| Compound | Space group | Case | Method | Remark | Result | experiment |
|---|---|---|---|---|---|---|
| ThPtCd | Pnma, no. 62 | - | DFT (r2SCAN) | - | calculated band gap 0.00 eV | - |
| KSeCN | R3m, no. 160 | - | r2SCAN, of the electrons alone, at long wavelengths | - | birefringence 0.329; refractive index 1.671 | - |
| zinc-blende AlAs | - | -1.5% strain applied along the [110] axis | DFT-PBEsol | - | density 3.722 g/cm³; mean distance to the nearest neighbour 2.449 Å; shortest distance from As to its first shell of neighbours 2.449 Å; longest distance from As to its first shell of neighbours 2.458 Å; mean transverse strain 0.382 % | unstrained AlAs (F-43m): density 3.73 g/cm³ (300 K) |
| ferroelectric LiTaO3 | - | - | DFT (r2SCAN) | - | electronic permittivity 4.63; lowest optical vibration at Γ 145 cm⁻¹; highest vibration at Γ, with the longitudinal shift 917 cm⁻¹ | electronic permittivity 4.527 (single crystal, along c, 300 K, polarized infrared reflectivity) |
| Na2CO3 | C2/m | - | DFT (r2SCAN) | - | highest vibration at Γ, without the longitudinal shift 1457 cm⁻¹ | Na2CO3 (C2/m): highest zone-centre phonon 1425 cm⁻¹ (film, 80 K, infrared absorption) |
| As center in AlN | - | - | VASP (PBE+U) | - | level above the valence edge 0.8096 eV; log10 of the hole capture coefficient -8.31 cm³/s; luminescence energy 4.37 eV; radiative electron capture coefficient 3.68 10⁻¹³ cm³/s | - |
| rock-salt CdO | - | - | DFT-PBEsol | - | shear modulus (Hill average) 49.10 GPa; Young's modulus (Hill average) 132.5 GPa; elastic constant C11 218.2 GPa; elastic constant C12 110.4 GPa; elastic constant C44 46.14 GPa; Poisson's ratio (Hill average) 0.349 | - |
| Ge2ICl3 | Cm, no. 8 | - | DFT (r2SCAN) | - | density 2.91 g/cm³; energy above competing phases 26 meV/atom; cohesive energy 2.89 eV/atom | - |
| LuZnSn2 | P4/nmm, no. 129 | - | DFT (r2SCAN) | - | volume 22.2 Å³/atom | - |
| Ac4Cu3IrO12 | P-1, no. 2 | - | DFT (r2SCAN) | - | energy above competing phases -5 meV/atom; states at Fermi level 0.11 per eV per atom | - |
| Zr8Ti | Pmmm, no. 47 | - | DFT (r2SCAN) | - | net moment 0.00 μB/atom | - |
| gamma-P3N5 | - | pressurized to 2 GPa | DFT-PBEsol | - | static permittivity 10.4 | P3N5 (amorphous): static permittivity 4.4 (film, 298 K, plasma-deposited, independent of frequency) |
| Hf2CoCu | Fm-3m, no. 225 | - | DFT (r2SCAN) | - | largest atomic moment 1.50 μB; magnetisation 0.08 T; size of the spin polarisation at Fermi level 14 %; lead of parallel spins over the best other order 61 meV per magnetic atom | - |
| K2OsNbO6 | Fm-3m, no. 225 | - | DFT (r2SCAN) | - | largest atomic moment 1.01 μB; magnetisation 0.00 T; size of the spin polarisation at Fermi level 0.0 %; lead of parallel spins over the best other order -196 meV per magnetic atom | - |
| YZnSi | P-6m2, no. 187 | - | phonons alone in PBEsol, at 300 K | - | mean free path of electrons at 300 K 7.3 nm | - |
| Cs2ZrO3 | Cmcm | - | DFT (r2SCAN) | without LO-TO splitting | top optical phonon 703 cm-1 | - |